[DFT (r2SCAN)] CsBaCuF6 [C2/m]: volume = 18.8 Å³/atom
[DFT (r2SCAN)] Zr3MoC2N2 [Cm]: volume = 12.0 Å³/atom
[DFT (PBEsol)] rhombohedral Zn₄SnTe₅ [No. 166]: volume = 24.1 Å³/atom
[vdW-DF2] Sb3GaN2As2 [Amm2]: volume = 23.2 Å³/atom
[r²SCAN+U] hexagonal NaBaCe₂(CO₃)₄F [No. 194]: volume = 12.3 Å³/atom
[DFT (r2SCAN)] monoclinic Mn₁₆Ge₃SbTe₈ [No. 8]: volume = 25.4 Å³/atom
[r²SCAN+rVV10] rhombohedral SbI3 [R-3]: volume = 41.2 Å³/atom; vs experiment: volume = 42.20 Å³/atom (diffraction)
[PET-OMat-S+D3(BJ) (machine-learned potential)] triclinic Hf₂Cl₄I₃Br [No. 1]: volume = 33.5 Å³/atom
[r²SCAN+U+rVV10] NiGa2O4 [Imma]: volume = 10.3 Å³/atom
[DFT (r2SCAN)] hexagonal MnAl₂Si [No. 194]: volume = 13.7 Å³/atom
[DFT (r2SCAN)] orthorhombic Sr₆Ga₂Al [No. 71]: volume = 38.2 Å³/atom
[rev-vdW-DF2] orthorhombic Ir₃Zn [No. 47]: volume = 14.2 Å³/atom
[hybrid DFT (HSE06)] monoclinic Pb₆SSe₅ [No. 12], -1% biaxial strain in the (100) plane: volume = 28.6 Å³/atom
[DFT (r2SCAN)] orthorhombic IrAl₂ [No. 63]: volume = 15.1 Å³/atom
[DFT (r2SCAN)] monoclinic Hf₂TiPd₄As₄ [No. 6]: volume = 17.5 Å³/atom
[DFT (r2SCAN)] trigonal Cu₂Mg₇S₈ [No. 164]: volume = 17.1 Å³/atom
[DFT (r2SCAN)] rhombohedral Mn₂MoN [No. 160], +2% biaxial strain in the (11-20) plane (remark: doubtful): volume = 11.7 Å³/atom
[DFT (r2SCAN)] Zr2O [P-3m1]: volume = 16.1 Å³/atom
[PET-OMAD-S+D3(BJ) (machine-learned potential)] 1T-SnS₂, -1% uniaxial strain along [1-100]: volume = 20.9 Å³/atom
[r²SCAN+D3(BJ)] TiSn3Se8 [P2/m]: volume = 25.3 Å³/atom
[DFT (r2SCAN)] orthorhombic CaLaGaGe [No. 38]: volume = 26.5 Å³/atom
[PET-OMat-S (machine-learned potential)] trigonal ordered Mo₀.₅W₀.₅Al₅ [No. 149], 1 + 1 superlattice: volume = 15.4 Å³/atom
[DFT (r2SCAN)] orthorhombic SrLaGa₄ [No. 71]: volume = 24.7 Å³/atom
[DFT (r2SCAN)] tetragonal HfCd₂In [No. 123]: volume = 20.9 Å³/atom